Measured properties

| formula | conventional cell volume, measured |
|---|---|
| Li2La2Si3 (Cmcm, Z = 4, X-ray diffraction) | 583.5 Å³, or 20.84 Å³ per atom |
| ScSnPd2 (Fm-3m, Z = 4, diffraction) | 275 Å³, or 17.19 Å³ per atom |
| FeAl2O4 (spinel, Fd-3m, Z = 8) | 541.1 Å³, or 9.66 Å³ per atom |
| La (γ (bcc), Im-3m, 2 atoms per cell, above 865 °C) | 77.31 Å³, or 38.65 Å³ per atom |